Values from experiment

MgS (cubic, Fm-3m, Z = 4, 298 K) | experimental | volume of the unit cell 140.6 Å³
BaGaB4H3O10 (P-1, 38 atoms per cell, 293 K, diffraction) | experimental | volume of the unit cell 406.3 Å³
DyMg (CsCl type, Pm-3m, 2 atoms per cell, 298 K) | experimental | volume of the unit cell 53.84 Å³
Zr3Mn4Si6 (P42/mbc, 104 atoms per cell, diffraction) | experimental | volume of the unit cell 1499 Å³
ErTiGe (P4/nmm, 6 atoms per cell, powder X-ray diffraction) | experimental | volume of the unit cell 120.2 Å³
SrPt5 (Cu5Ca type, P6/mmm, 6 atoms per cell, X-ray diffraction) | experimental | volume of the unit cell 110.1 Å³
W2B (tetragonal, I4/mcm, 12 atoms per cell) | experimental | volume of the unit cell 147.4 Å³
Yb2InGe2 (P4/mbm, Z = 2, single crystal, 120 K, single-crystal X-ray diffraction) | experimental | volume of the unit cell 223 Å³
TlH7C5O2 (Iba2, 120 atoms per cell, 223 K, diffraction) | experimental | volume of the unit cell 1257 Å³
HgIn2Se4 (defect chalcopyrite, I-4, 14 atoms per cell, 298 K) | experimental | volume of the unit cell 392 Å³
KH12RhC4S2Cl4O2 (P212121, Z = 4, 290 K, diffraction) | experimental | volume of the unit cell 1351 Å³
Ni2FeGa (Heusler, cubic parent phase, Fm-3m, 16 atoms per cell, 298 K) | experimental | volume of the unit cell 189.2 Å³
NbCr2 (MgCu2 type, Fd-3m, 24 atoms per cell) | experimental | volume of the unit cell 340.9 Å³
CuAgPO4 (P21/c, Z = 4, 293 K, diffraction) | experimental | volume of the unit cell 326.3 Å³
Na4Zr2Si3O12 (R-3c, hexagonal axes, Z = 6, diffraction) | experimental | volume of the unit cell 1621 Å³
C7H6N4O4 (P-1, 42 atoms per cell, 295 K, diffraction) | experimental | volume of the unit cell 432.7 Å³